{"formula": "RbAgGaF₆", "sg": "C2, #5", "xc": "PET-MAD-S 1.6 (machine-learned potential)", "remark": "without LO-TO splitting", "top zone-centre optical mode [cm-1]": 547}
{"formula": "La₂Pt₂Hg", "sg": "Immm, #71", "case": "lattice fixed to that of La₂Pt₂Zn", "xc": "PBEsol", "remark": "without LO-TO splitting", "top zone-centre optical mode [cm-1]": 174}
{"formula": "W₂SiP", "sg": "P4mm, #99", "xc": "HSE06", "remark": "without LO-TO splitting", "top zone-centre optical mode [cm-1]": 390}
{"formula": "Ba₂As₂TeO₉", "sg": "P1̄, #2", "xc": "r2SCAN", "remark": "without LO-TO splitting", "top zone-centre optical mode [cm-1]": 915}
{"formula": "NiS₂F₂", "sg": "P1̄, #2", "xc": "r²SCAN+rVV10", "remark": "has imaginary modes; without LO-TO splitting", "top zone-centre optical mode [cm-1]": 676}
{"formula": "Y₃GaInN₅", "sg": "Imm2, #44", "xc": "r2SCAN", "remark": "without LO-TO splitting", "top zone-centre optical mode [cm-1]": 624}
{"formula": "Zr₂Ni₂Sn", "sg": "Cmmm, #65", "case": "(010) biaxial strain, ε∥ = +1.5%, ε⊥ = 0", "xc": "PBEsol", "remark": "without LO-TO splitting", "top zone-centre optical mode [cm-1]": 246}
{"formula": "SrCaW₂O₈", "sg": "I4̄, #82", "xc": "PET-MAD-S 1.6 (machine-learned potential)", "remark": "without LO-TO splitting", "top zone-centre optical mode [cm-1]": 935}
{"formula": "Zn₂FeSbO₆", "sg": "R3, #146", "xc": "r²SCAN+U", "remark": "without LO-TO splitting", "top zone-centre optical mode [cm-1]": 705}
{"formula": "zinc-blende BeS", "xc": "r2SCAN", "remark": "without LO-TO splitting", "top zone-centre optical mode [cm-1]": 564}
{"formula": "NiSbTe", "sg": "Pmn21", "xc": "PET-OMat-S (machine-learned potential)", "remark": "without LO-TO splitting", "top zone-centre optical mode [cm-1]": 206}
{"formula": "spinel ZnMn₂O₄", "expt.": "highest zone-centre phonon = 679 cm⁻¹ (tetragonal spinel, ceramic, 300 K, micro-Raman scattering)", "xc": "B3LYP", "remark": "without LO-TO splitting", "top zone-centre optical mode [cm-1]": 679}